DFT results

According to r2SCAN+DMFT at 600 K, paramagnetic, Mg<sub>3</sub>O<sub>6</sub>Ru (space group R-3) (double counting: following, kelvin: 600) has a calculated paramagnetic-phase band gap from dynamical mean-field theory of 0.0 eV, a maximum persistent local magnetic moment along one axis in the paramagnetic state (DMFT) of 2.00 μB and a largest single-axis instantaneous local moment from dynamical mean-field theory of 2.43 μB.

At the r2SCAN shifted to the HSE06 gap level, Cs<sub>4</sub>O<sub>6</sub>Os (space group R-3c) shows a direct absorption onset at α = 1 μm⁻¹ of 2.95 eV, a calculated offset of the absorption onset above the band gap of 0.15 eV, a direct absorption onset at α = 10 μm⁻¹ of 3.09 eV, a linear absorption coefficient (direct transitions, 589 nm) of 0.00 per μm and a limiting efficiency of a 0.5-micrometre-thick solar cell based on the direct absorption spectrum of 5.2 %.

According to r2SCAN+rVV10, Ba2MnScTe5 (space group No. 36) (absolute temperature 300 K) has a median MFP of heat-carrying phonons of 15 nm, a median heat-carrier speed of 1.2 km/s and a median τ of heat-carrying phonons of 11 ps.

At the r2SCAN+U level, Sr2CoO4 (space group Cmce) shows a mean atoms-in-molecules (AIM) charge on Sr of 1.60 e, a mean atoms-in-molecules (AIM) charge on Co of 1.73 e and a mean atoms-in-molecules (AIM) charge on O of -1.23 e.

At the r2SCAN+rVV10 level, wurtzite aluminium antimonide (space group P6<sub>3</sub>mc) shows an incompressibility of 57 GPa. As measured, AlSb (F-43m) has a bulk modulus of 58.2 GPa.

According to r²SCAN, CrIr<sub>2</sub>Ti (space group I4/mmm) has a shear modulus G of 118 GPa and a Young's modulus of elasticity of 305 GPa.

According to r²SCAN, N<sub>3</sub>ScW (space group P2<sub>1</sub>/m) has a square root of the per-axis mean-square displacement (MSD) of Sc at 298 K of 0.071 Å, a square root of the per-axis mean-square displacement (MSD) of W at 298 K of 0.063 Å and a square root of the per-axis mean-square displacement (MSD) of N at 298 K of 0.080 Å.

At the r²SCAN level, Ba<sub>2</sub>GaInO<sub>5</sub> (space group Cmc2<sub>1</sub>) shows an EFG tensor eigenvalue V<sub>zz</sub> for In of 6.34 ×10²¹ V/m², a η<sub>Q</sub>(In) of 0.27, an unsigned quadrupole coupling constant (QCC) of In of 118 MHz, a position of the highest-frequency peak in the indium NQR spectrum of 19.6 MHz, an EFG tensor eigenvalue V<sub>zz</sub> for Ga of -5.82 ×10²¹ V/m² and a η<sub>Q</sub>(Ga) of 0.98.

According to r2SCAN+rVV10 and r2SCAN, IOF<sub>3</sub> (iodine oxytrifluoride) (space group P2<sub>1</sub>2<sub>1</sub>2<sub>1</sub>) has a largest squared electromechanical coupling factor for thickness-shear vibration of 4.0 %, a highest transverse thin-film piezoelectric coefficient e<sub>31</sub>,f of 0.31 C m⁻² and a largest piezoelectric energy harvesting (PEH) figure of merit of 1.0 GPa.

According to r²SCAN, Hf9Mo4Si (space group P63/mmc) has a NN Hf–Si separation of 2.70 Å, a shortest Mo–Mo bond length of 2.71 Å and a NN Hf–Mo separation of 2.87 Å.

According to r²SCAN, Ge<sub>2</sub>S<sub>3</sub>Sc<sub>6</sub>Si (space group C2/m) has an elastic tensor component C<sub>46</sub> of -18.0 GPa.

According to r²SCAN, Al<sub>2</sub>B<sub>24</sub>C (space group Pnn2) has a Fermi-level density of states of 0.16 per eV per atom.

At the r2SCAN+rVV10 level, CaCl<sub>2</sub> (calcium dichloride) (space group Pbcn) shows an elastic tensor component C<sub>44</sub> of 10.5 GPa, an elastic tensor component C<sub>55</sub> of 13.5 GPa and an elastic tensor component C<sub>66</sub> of 19.3 GPa.

According to r2SCAN + SOC, Al<sub>3</sub>CrLa<sub>2</sub> (space group R-3m) has a MCA constant of 0.35 MJ/m³ and a magneto-crystalline anisotropy energy E<sub>MCA</sub> of 0.29 meV per magnetic atom.

At the r2SCAN+rVV10 level, WS<sub>2</sub> (0001) covered by SrF<sub>2</sub> (111) shows a work of separation per unit area of 0.27 J m⁻², a minimum distance across the interface d<sub>min</sub> of 2.94 Å and a dipole-induced potential shift at the interface of 0.19 eV.

According to r2SCAN with HSE06 band edges, antisite titanium on the zirconium sublattice in ordered PbZr<sub>0.75</sub>Ti<sub>0.25</sub>O<sub>3</sub> (space group P1) (Wyckoff site 1a, (x, y, z) = (0.14, 0.69, 0.37), atomic chemical potentials minimizing the defect formation energy) has a formation energy with the Fermi level at midgap of 0.02 eV.

According to r²SCAN, Ti4VRh3 (space group I4/mmm) has an electrical resistivity along the a axis at room temperature of 25 μΩ cm and an electrical resistivity along the c axis at room temperature of 50 μΩ cm.

At the r²SCAN level, Ni<sub>5</sub>Sc (space group F-43m) shows a net magnetic moment μ of 0.38 Bohr magnetons per atom.

According to r²SCAN, Er3CuAl3Ge2 (space group P-62m) (remark: 4f moments left out) has a net magnetic moment μ of 0.00 Bohr magnetons per atom.

According to phonons alone in r2SCAN, at 300 K, Ag<sub>5</sub>Pd<sub>6</sub>Zn (space group Immm) has a r2SCAN electron mean free path at room temperature, including any spin-orbit correction of 59.5 nm and a ρ<sub>ph</sub>(300 K) from r2SCAN with any SOC correction of 2.63 μΩ cm.

At the HSE level, Cu substituting for Ag in AuAgF6 (space group P312) (1 in 6) shows a substitutional energy of -0.09 eV.

According to r²SCAN, CoGa<sub>2</sub>La<sub>6</sub> (space group P-62m) has an EFG tensor eigenvalue V<sub>zz</sub> for Co of 6.14 ×10²¹ V/m², a η<sub>Q</sub>(Co) of 0.00, an unsigned quadrupole coupling constant (QCC) of Co of 62.3 MHz, a position of the highest-frequency peak in the cobalt NQR spectrum of 13.4 MHz, an EFG tensor eigenvalue V<sub>zz</sub> for Ga of 6.59 ×10²¹ V/m² and a η<sub>Q</sub>(Ga) of 0.00.

At the RPBE level, B2 HfCo (space group Pm-3m) shows a site-resolved spin magnetic moment of Hf of 0.08 μB and a site-resolved spin magnetic moment of Co of 1.15 μB.

According to r²SCAN, CoIn<sub>5</sub>Sr (space group P4/mmm) has an incompressibility of 52 GPa.